PBEsol predicts that C3 Hf2 Ti1 in P-3m1 has a cell volume per atom of 11.5 Å³/atom.

MS2 gives Ag2 Br1 F1 in R-3m a theoretical band gap of 0.00 eV.

r2SCAN+rVV10 predicts that Al1 Ca1 In1 Te4 in P4/nbm has a net magnetization of 0.00 μ_B/atom.

PBE+D3(BJ) predicts that an ultrathin sheet of ordered WSe1.5S0.5 in Cm (1L nanosheet) has a cleavage energy of 0.58 J m⁻².

r2SCAN gives Y2H5 in P4/mmm a cell volume per atom of 9.9 Å³/atom.

PBEsol gives Dy5 S8 Zr1 in Immm (wavelength: 555, thickness: 200) a minimum plasma energy over polarizations of 3.52 eV, an intermediate-to-maximum principal plasma frequency ratio of 0.87, an optical transmission window width above the lowest-energy plasmon of 0.69 eV, a R(555 nm) of 15 %, a plasmonic FOM (−Re ε/Im ε) at 555 nm of 0.00 and a CIELAB L* of 46.

When In0.5Al0.5P (alloy, F-43m) is measured, the electron mobility is 400 cm²/(V s) (1e+17 carriers per cm³, 300 K, n-type, Se-doped). PBEsol on HSE06 bands + spin-orbit coupling gives ordered In0.5Al0.5P in P-4m2 (uniaxially strained by -1.6% along [110]) a μ_n (directional avg., T = 300 K) of 350.0 cm2/V·s, an electron mobility parallel to the applied stress at room temperature of 169.5 cm2/V·s, an average electron mobility perpendicular to the stress at room temperature of 440.2 cm2/V·s, a directionally averaged hole mobility at room temperature of 262.9 cm2/V·s, a longitudinal hole mobility μ_h (along the stress, T = 300 K) of 342.6 cm2/V·s and a mean hole mobility transverse to the applied stress at room temperature of 223.1 cm2/V·s.

r2SCAN+U gives beta-Co2SiO4 a net magnetization of 0.00 μ_B/atom.

r2SCAN predicts that S2 Y1 Zr1 in P63/mmc has a ΔH_f of -1.88 eV per atom.

r2SCAN gives low cristobalite (SiO2) (remark: doubtful: it includes the strain energy of another functional's geometry) a relative energy E_rel (reference: P3121 structure) of 6.10 meV/atom.

r2SCAN gives I1 Li7 N2 in Fd-3m a ρ_calc of 2.53 g/cm3, a decomposition energy ΔE_d (compound minus competing phases) of 15 meV/atom and an atomization energy per atom of 2.83 eV per atom.

r2SCAN predicts that Heusler ScNi2Sn in Fm-3m has a minimum over directions of the r2SCAN phonon-limited resistivity ρ at room temperature of 42.13 uOhm cm, a resistivity ratio of the least conductive to the most conductive direction at the r2SCAN level of 1, a phonon contribution to the resistivity at 77 K (Ziman formula, r2SCAN meta-GGA) of 8.34 uOhm cm, a phonon-limited (1/ρ)(dρ/dT) at room temperature from r2SCAN of 0.35 % per K, a τ_Drude (300 K, r2SCAN) of 7.4 fs and a ħω_p (r²SCAN) of 3.95 eV.

r2SCAN predicts that CaF2-type PtAl2 has an average DOS within approximately ±0.2 eV of the Fermi level of 0.375 states/eV per atom, a mean carrier speed at the Fermi energy of 10.37 10⁵ m/s, an intraband plasma frequency ω_p (isotropic average) of 8.144 eV and a directionally averaged resistivity–mean free path product of 8.232 10⁻¹⁶ Ω m².

r2SCAN gives Sc1 Zn1 in Fd-3m (using the LiZn cell parameters) a theoretical band gap of 0.00 eV.

r2SCAN predicts that Cs4PdPb4 in C2/c has a ρ_calc of 6.09 g/cm3, a decomposition energy ΔE_d (compound minus competing phases) of -1 meV/atom and an atomization energy per atom of 2.39 eV per atom.

r2SCAN gives As1 Cl1 Cu1 Sc1 in P-3m1 a total (electronic + ionic) dielectric constant of 17.5.

PBEsol predicts that SnGeSi4 in I-4m2 has an elastic stiffness constant C33 of 128.2 GPa, an elastic stiffness constant C44 of 60.34 GPa, a Poisson's ratio (Voigt–Reuss–Hill average) of 0.233, an empirically estimated Vickers hardness of 7.592 GPa, a longitudinal wave velocity of the polycrystalline aggregate of 6.228 km s⁻¹ and a S-wave velocity of the polycrystalline material of 3.674 km s⁻¹.

In experiments on unstrained Ga1 Ni2 Zr1 (Fm-3m), the band gap is 0 eV (a metal, no gap). r2SCAN gives Ga1 Ni2 Zr1 in Fm-3m (using the TiNi2Ga cell parameters) a theoretical band gap of 0.00 eV.

PBEsol predicts that WTaC2 in Imm2 (on the lattice of WMoC2) has an e-ph coupling constant of 0.580 and a mean free path of electrons at room temperature of 4.303 nm.

WC predicts that Na2O in Fm-3m (remark: doubtful) has a hole eff. mass (directional harmonic avg.) of 4.927 m_0.

r2SCAN predicts that Lu1 Pt2 Th1 in Amm2 has a net magnetization of 0.00 μ_B/atom.

r2SCAN+rVV10 gives Na2CuSb in Cmcm a m_e* of 0.35 m_0.

In the lab, BiRhS (P213) shows a density of 9.88 g/cm³ (pyrite-type derivative, 298 K, X-ray density). r2SCAN+D4 gives BiRhS in P213 a ρ_calc of 9.78 g/cm3 and a decomposition energy ΔE_d (compound minus competing phases) of -75 meV/atom.

In experiments on ZnS (F-43m), the thermal conductivity is 27 W/(m K) (m-ZnS grade). In experiments on ZnS (wurtzite, P63mc), the thermal conductivity is 27 W/(m K) (in the basal plane). In experiments on ZnS (zincblende, F-43m), the thermal conductivity is 0.264 W/(cm K) (273 K). PBEsol predicts that wurtzite ZnS in P63mc (started as wurtzite) has a lowest zone-centre optic mode frequency (negative when imaginary) of 69.06 cm^-1, an average lattice thermal conductivity at room temperature of 41.07 W m-1 K-1, a phonon thermal conductivity κ_ph in the plane normal to c at room temperature of 41.10 W m-1 K-1, a lattice thermal conductivity parallel to c (300 K) of 41.01 W m-1 K-1 and a Tr(κ_L)/3 at room temperature with zero isotopic mass variance of 46.79 W m-1 K-1.